crystal, symmetry, case, functional, result, measured
Br2CsTl, "R-3m, No. 166", -, TASK, effective mass of electrons 0.60 m_e, -
Ga2MgO6Ti, "P2/c, No. 13", -, r²SCAN, net magnetic moment μ 0.00 μ_B/atom, -
PbTe, "P6_3/mmc, No. 194", +1% uniaxial deformation along [0001], GGA-PBEsol, E_strain 0.450 meV atom⁻¹; uniaxial stress σ (positive in tension) 0.444 GPa, -
LiBaHgF6, P312, -, r²SCAN, PDOS(E_F) of barium 5d orbitals per eV per atom of Ba 0.064; PDOS(E_F) of mercury 5d orbitals per eV per atom of Hg 2.07; PDOS(E_F) of fluorine 2p orbitals per eV per atom of F 0.81, -
AuGa3Y4, "Pmm2, No. 25", -, r²SCAN, B_0 76 GPa, -
moncheite (PtTe2), -, +1% uniaxial deformation along [11-20], optB86b-vdW, cell volume per atom 25.1 Å^3/atom, unstrained PtTe2 (P-3m1): volume = 24.43 Å³/atom (diffraction)
orthorhombic MnNdO3, -, -, r2SCAN+U, 11 component of the elastic stiffness tensor in Voigt notation 152 GPa; 12 component of the elastic stiffness tensor in Voigt notation 135 GPa; 13 component of the elastic stiffness tensor in Voigt notation 106 GPa; 22 component of the elastic stiffness tensor in Voigt notation 295 GPa; 23 component of the elastic stiffness tensor in Voigt notation 137 GPa; 33 component of the elastic stiffness tensor in Voigt notation 259 GPa, -
La4O4Se3, "Amm2, No. 38", hole transport, r2SCAN+SOC, thermoelectric power (TEP) at 300 K with doping of 1e+18 per cubic centimetre 675 uV/K; thermoelectric power (TEP) at 300 K with doping of 1e+19 per cubic centimetre 477 uV/K; thermoelectric power (TEP) at 300 K with doping of 1e+20 per cubic centimetre 280 uV/K; thermoelectric power (TEP) at 300 K with doping of 1e+21 per cubic centimetre 83 uV/K, -
Rb2LiNp3S8, P1, -, r2SCAN+rVV10, effective hole mass along a direction tilted 17° from the normal to the b–c plane 2.9 m_e; effective mass of holes at 5° to the b-axis 3.8 m_e, -
Ag3AuPt2, "P-3m1, No. 164", -, HSE, "near-Fermi-level density of states (DOS, window half-width ≈ 0.4 eV) 0.311 states/eV per atom", -
NbRu4Sc, "F-43m, No. 216", with the lattice vectors of ScNbCo4, GGA-PBEsol, lowest ω_opt(Γ) (< 0 if imaginary) -93.54 cm⁻¹, -
CaMn2P2, "P-3m1, No. 164", -, r²SCAN, "κ-weighted median phonon MFP (r2SCAN, BTE, 300 K) 67.6 nm; Γ_4ph/Γ_total of heat-carrying phonons at 300 K (r2SCAN, BTE) 4.2 %", -